First-principles data

1. tetragonal Gd4BiSbS4 in P4/mmm: GGA-PBEsol energy of formation -1.39 eV/atom
2. orthorhombic Ca2Au3Sb in Pmm2: r²SCAN volume 23.3 Å³/atom
3. orthorhombic CaAlBO4 in Pnma: an estimate of Ce³⁺'s light (PBEsol ΔSCF and a learned potential's force constants, scaled to measurement) estimated energy of Ce³⁺'s 5d-4f emission 3.01 eV
4. film of P-3m1 Ni2In3(0001) on C2/m AlNbO4(20-1): r2SCAN+rVV10 (remark: this method failed a lab check: work of separation) work of separation 0.533 J/m²
5. PdCuAu2 in Fm-3m: r²SCAN mean Bader charge (Pd) 0.05 e, mean Bader charge (Cu) 0.42 e, mean Bader charge (Au) -0.23 e
6. monoclinic Ag2MgGeS4 in Pc, temperature: 300: Boltzmann equation in r2SCAN mean lattice thermal conductivity at 300 K by the Boltzmann equation in r2SCAN 0.60 W/(m K), lattice thermal conductivity in its worst direction at 300 K by the Boltzmann equation in r2SCAN 0.55 W/(m K), ratio of the best direction's lattice thermal conductivity to the worst's at 300 K by the Boltzmann equation in r2SCAN 1.19, mean width of the phonons, as a share of their frequency, at 300 K by the Boltzmann equation in r2SCAN 5.17 %, share of the lattice thermal conductivity that is tunnelling between modes at 300 K by the Boltzmann equation in r2SCAN 27.47 %
7. trigonal In3Al3P5Sb in P3m1: r²SCAN energy of formation -0.43 eV/atom
8. LaCoNiAs2 in I-4m2, -3% uniaxial strain along [001], other dimensions held: r²SCAN (remark: doubtful: it relaxed to a cell whose proportions differ from the given one's by over 8%) density of states within about 0.2 eV of the Fermi level 0.445 states/eV per atom, spin polarisation near the Fermi level -3.40 %, largest spin moment on one atom 1.399 μB, energy relative to the unstrained cell 5.927 meV/atom, uniaxial stress, positive in tension -3.693 GPa
9. tetragonal Ti3CoRh2 in P4/mmm: r²SCAN (remark: doubtful: the run may have ended in a false, metastable or unconverged electronic or spin state) density of states within about 0.4 eV of the Fermi level 0.864 states/eV per atom, spin polarisation near the Fermi level 14.22 %, largest spin moment on one atom 1.486 μB
10. orthorhombic RuICl2 in Cmcm: r2SCAN+rVV10 magnetisation 0.029 T, spin polarisation at Fermi level -39 %
11. triclinic Na6Cu9(PO4)8 in P-1: r2SCAN+U Curie Weiss temperature -26 K
12. tetragonal Sc2CoCu in P4/mmm: r²SCAN energy of formation -0.27 eV/atom
13. hexagonal tungsten disilicide in P6222: HSE calculated band gap 0.43 eV; vs lab value: WSi2 (hexagonal, P6222): band gap 0.4 eV (film, resistivity vs temperature)
14. Cu4Cd2SnSiS2Se6 in Cm: GGA-PBEsol (remark: doubtful: the gap is so narrow that the bands may be crossed or inverted) calculated band gap 0.05 eV
15. orthorhombic Sr2CaAs2 in Ibam, mobile holes (h⁺): HSE06 + spin-orbit coupling Seebeck coefficient at 300 K (doping 1e+18 per cm³) 480 μV/K, Seebeck coefficient at 300 K (doping 1e+19 per cm³) 286 μV/K, Seebeck coefficient at 300 K (doping 1e+20 per cm³) 122 μV/K, Seebeck coefficient at 300 K (doping 1e+21 per cm³) 59 μV/K
16. HfRuGa in P-62m: r²SCAN unscreened plasma energy of free electrons 2.28 eV, least unscreened plasma energy over polarisations 1.57 eV, lowest plasmon 20.18 eV, sunlight absorbed by an opaque piece 48 %, daylight through a 10 nm film 21 %, width of hyperbolic range 0.06 eV